Q: What does DFT-HSE06 give for LiCrTe2 (P-3m1) (↑↑↓)?
A: The largest single-site spin moment (m_max) is 3.332 μ_B and the ΔE relative to the FM-initialised state is -5.840 meV per Cr atom.
Measurements on LiCrTe2 (P-3m1) find an ordered moment of 3.09 μB (for Cr, 1.8 K, neutron powder diffraction).

Q: What does HISS give for V3MoS5Se3 (P3m1) (in the W3MoS5Se3 lattice)?
A: The largest single-site spin moment (m_max) is 1.286 μ_B.

Q: What does MS1 give for ilmenite NiTiO3 (R-3) (remark: not the ground state)?
A: The largest single-site spin moment (m_max) is 1.668 μ_B.
Measurements on it find an ordered moment of 2.25 μB (ilmenite, for Ni).

Task: estimate the DFT (LDA) result for HoCo3B2 (P6/mmm).
Answer: largest single-site spin moment (m_max) 3.708 μ_B
As measured, HoCo3B2 (phase not stated) has an ordered moment of 5.08 μB (for Ho, 4.5 K, neutron diffraction).